Compound	Space group	Case	Method	Harmonic heat capacity at 298 K by PBEsol [J/(mol K)]	experiment
SmBN2	R-3m, #166	-	PBEsol, harmonic, at constant volume	69.6	-
PdSiSe	P213, #198	-	PBEsol, harmonic, at constant volume	67.5	-
ThIrSn	P-62m, #189	element: Sn	PBEsol, harmonic, at constant volume	72.9	-
pyrite-type RuTe2	-	element: Te	PBEsol, harmonic, at constant volume	70.5	heat capacity = 72.42 J/(mol K) (powder, 298.15 K, adiabatic calorimetry)
theta-TaN	P-6m2	-	PBEsol, harmonic, at constant volume	37.0	TaN (hexagonal): heat capacity = 40.6 J/(mol K) (298 K)
KMgInSb2	I-4m2	element: K	PBEsol, harmonic, at constant volume	121.0	-
In2S3	I41md, #109	element: In	PBEsol, harmonic, at constant volume	114.0	In2S3 (tetragonal, I41/amd): heat capacity = 114.6 J/(mol K) (powder, 298.15 K, Tian-Calvet and relaxation calorimetry)
Tm4IrHg3	P4/mmm, #123	element: Ir	PBEsol, harmonic, at constant volume	196.8	-
ThFeNi2Pt2	Cmmm, #65	-	PBEsol, harmonic, at constant volume	141.6	-
perovskite CsCaF3	-	-	PBEsol, harmonic, at constant volume	114.5	-
LiBeBr3	C2/c, #15	-	PBEsol, harmonic, at constant volume	112.5	-
Ra2SrCl6	Immm, #71	-	PBEsol, harmonic, at constant volume	217.8	-